Computed values

r²SCAN run on KYbP2O7 in P21/c finished: magnetization = 0.069 T
r²SCAN run on ordered In0.5Ga0.5As0.5P0.5 in P-4m2, uniaxial [001] strain of +1.5% finished: energy relative to the unstrained structure = 1.280 meV/atom, applied uniaxial stress (σ > 0 for tension) = 1.148 GPa
GGA-PBEsol run on Sc2CoCGe in C2/m finished: heat of formation = -0.55 eV atom⁻¹
r2SCAN with spin–orbit coupling run on KLaO2 in R-3m, holes finished: S (300 K, doping 1e+18 cm⁻³) = 709 uV/K, S (300 K, doping 1e+19 cm⁻³) = 512 uV/K, S (300 K, doping 1e+20 cm⁻³) = 319 uV/K, S (300 K, doping 1e+21 cm⁻³) = 158 uV/K
r²SCAN run on Ca2MnO4 in I4/mmm finished: modulus of rigidity (G) = 98 GPa, E-modulus = 245 GPa
r2SCAN with spin–orbit coupling run on orthorhombic antiperovskite Ca3GeO in Pnma (remark: The undoped crystal's own electrons and holes change the coefficient by 10 μV/K or more up to 10¹⁸ per cm³ at 600 K and up to 10¹⁹ at 900 K, and the second set's often at heavier doping and lower temperature too. Those values hang on the gap, and on giving electrons and holes the same relaxation time. r2SCAN usually makes a gap too narrow. HSE06 gives these bands a gap of 0.65 eV) finished: intrinsic S at T = 900 K (DOS scattering model) = 35 uV/K
r2SCAN+rVV10 run on Li2YNpTe4 in P2/m finished: electron effective mass along [010] = 0.31 m_0, electron effective mass m_e* at 10° from the (001) normal = 0.46 m_0, electron effective mass at 10° from the a axis = 0.59 m_0
r²SCAN run on Ru2PtAl3 in P4/mmm finished: nearest-neighbour bond length d(Ru–Al) = 2.53 Å, nearest-neighbour bond length d(Pt–Al) = 2.67 Å
GGA-PBEsol run on BaIn2O4 in P6322 finished: volume per atom = 18.9 Å³ per atom [experiment: BaIn2O4 (P21/c): volume 14.68 Å³/atom (diffraction)]
HSE run on ordered In2.5Al0.5Cl4 in F-43m finished: calculated E_gap = 3.82 eV
r2SCAN+rVV10 run on Ba2CdTe3 in Pnma, (101) facet finished: surface energy σ = 0.48 J m-2
r²SCAN run on NaLa3Tl4 in Im-3m finished: heat of formation = -0.45 eV atom⁻¹